{"compound": "brannerite-type CuV₂O₆", "space_group": "No. 12", "method": "PBEsol", "magnetic moment [Bohr magnetons per atom]": 0.11}
{"compound": "Y₂NiPt₂", "space_group": "No. 71", "method": "r2SCAN", "magnetic moment [Bohr magnetons per atom]": 0.08}
{"compound": "YFe₁₀Si₂", "space_group": "No. 71", "method": "r2SCAN", "magnetic moment [Bohr magnetons per atom]": 1.86, "measured": "YFe10Si2 (ThMn12 type, I4/mmm): saturation moment per atom 1.004 μB (293 K)"}
{"compound": "Na2YPuO4", "space_group": "P2/m", "method": "r2SCAN", "magnetic moment [Bohr magnetons per atom]": 0.00}
{"compound": "Fe₉CoPt₂", "space_group": "No. 12", "system": "(001) biaxial strain, ε = +1.5%", "method": "PBEsol", "magnetic moment [Bohr magnetons per atom]": 2.24}
{"compound": "PuTiF₇", "space_group": "No. 4", "method": "r²SCAN+U", "magnetic moment [Bohr magnetons per atom]": 0.56}
{"compound": "VPtO₄", "space_group": "No. 109", "method": "PBEsol", "remark": "not the ground state", "magnetic moment [Bohr magnetons per atom]": 0.00}
{"compound": "Cs₃Mo₂Cl₉", "space_group": "No. 194", "method": "r²SCAN+U+rVV10", "magnetic moment [Bohr magnetons per atom]": 0.00}
{"compound": "InGeSe₃", "space_group": "No. 162", "method": "HSE06", "magnetic moment [Bohr magnetons per atom]": 0.00}
{"compound": "L12 CrPt₃", "space_group": "No. 221", "method": "PBEsol", "magnetic moment [Bohr magnetons per atom]": 0.66, "measured": "saturation moment per atom 0.63 μB (spontaneous magnetization)"}
{"compound": "Cu₂PSe₄", "space_group": "No. 121", "method": "r²SCAN+rVV10", "magnetic moment [Bohr magnetons per atom]": 0.00}
{"compound": "CuFeO₂", "space_group": "No. 148", "method": "HSE06", "remark": "the magnetic order is undecided", "magnetic moment [Bohr magnetons per atom]": 0.00, "measured": "CuFeO2 (delafossite, rhombohedral, R-3m): saturation moment per atom 1.25 μB (powder, in a saturating field, 8 K, pulsed-field magnetization)"}